{"formula": "Ti2VS6", "sg": "P-1, triclinic", "xc": "r²SCAN+rVV10", "bulk modulus K [GPa]": 41}
{"formula": "YZrPb", "sg": "P4/nmm", "xc": "DFT-PBEsol", "bulk modulus K [GPa]": 76}
{"formula": "Y2ScAlC", "sg": "P4/mmm, tetragonal", "xc": "DFT-r2SCAN", "bulk modulus K [GPa]": 90}
{"formula": "Ti4NbGe3", "sg": "I4/mcm, tetragonal", "xc": "DFT-r2SCAN", "bulk modulus K [GPa]": 148}
{"formula": "Ba4SnC3", "sg": "P21/m, monoclinic", "xc": "DFT-r2SCAN", "bulk modulus K [GPa]": 32}
{"formula": "SrMnAsO6", "sg": "P312, trigonal", "xc": "r²SCAN+U", "bulk modulus K [GPa]": 115}
{"formula": "Nd2MgNiO6", "sg": "P21/c, monoclinic", "xc": "r²SCAN+U", "bulk modulus K [GPa]": 160}
{"formula": "BaCa3Mg4", "sg": "P4/mmm", "xc": "DFT-r2SCAN", "bulk modulus K [GPa]": 23}
{"formula": "Nb3Ru4Cu", "sg": "I4/mmm, tetragonal", "xc": "DFT-r2SCAN", "bulk modulus K [GPa]": 245}
{"formula": "MnCoNiGe", "sg": "F-43m, cubic", "xc": "DFT-r2SCAN", "bulk modulus K [GPa]": 176}
{"formula": "MgZrPtAg", "sg": "F-43m, cubic", "xc": "SevenNet-0 (machine-learned potential)", "bulk modulus K [GPa]": 122}
{"formula": "ZrFeSi", "sg": "Pnma", "xc": "DFT-r2SCAN", "bulk modulus K [GPa]": 152}
{"formula": "Ba2HfTaO6", "sg": "Fm-3m, cubic", "xc": "r²SCAN+rVV10", "bulk modulus K [GPa]": 188}
{"formula": "Fe4AlGe", "sg": "P3m1, trigonal", "case": "non-spin-polarized", "xc": "DFT-r2SCAN", "bulk modulus K [GPa]": 240}
{"formula": "RhAu8", "sg": "I4/mmm, tetragonal", "xc": "PET-OMat-S (machine-learned potential)", "bulk modulus K [GPa]": 145}
{"formula": "CuMg2AlSe4", "sg": "Pmn21, orthorhombic", "xc": "r²SCAN+rVV10", "bulk modulus K [GPa]": 60}
{"formula": "ZrRhGa2", "sg": "Cmcm, orthorhombic", "xc": "DFT-r2SCAN", "bulk modulus K [GPa]": 152}
{"formula": "MgTlO6Cl", "sg": "P312, trigonal", "xc": "DFT-r2SCAN", "bulk modulus K [GPa]": 126}
{"formula": "Mn3Al2B2", "sg": "Cmmm, orthorhombic", "xc": "DFT-r2SCAN", "bulk modulus K [GPa]": 119}
{"formula": "La2Pd2In", "sg": "P4/mbm, tetragonal", "xc": "DFT-PBEsol", "bulk modulus K [GPa]": 80, "measured": "bulk modulus 48 GPa (linear compressibilities under hydrostatic pressure)"}
{"formula": "Zn4B6O12S", "sg": "I-43m", "xc": "DFT-r2SCAN", "bulk modulus K [GPa]": 192}
{"formula": "Y2CuAu", "sg": "Amm2, orthorhombic", "xc": "DFT-r2SCAN", "bulk modulus K [GPa]": 80}
{"formula": "YGe2", "sg": "Cmcm, orthorhombic", "xc": "DFT-r2SCAN", "bulk modulus K [GPa]": 79}
{"formula": "alpha-MoB", "xc": "DFT-r2SCAN", "bulk modulus K [GPa]": 326, "measured": "bulk modulus 311 GPa (powder, angle-dispersive X-ray diffraction in a diamond anvil cell)"}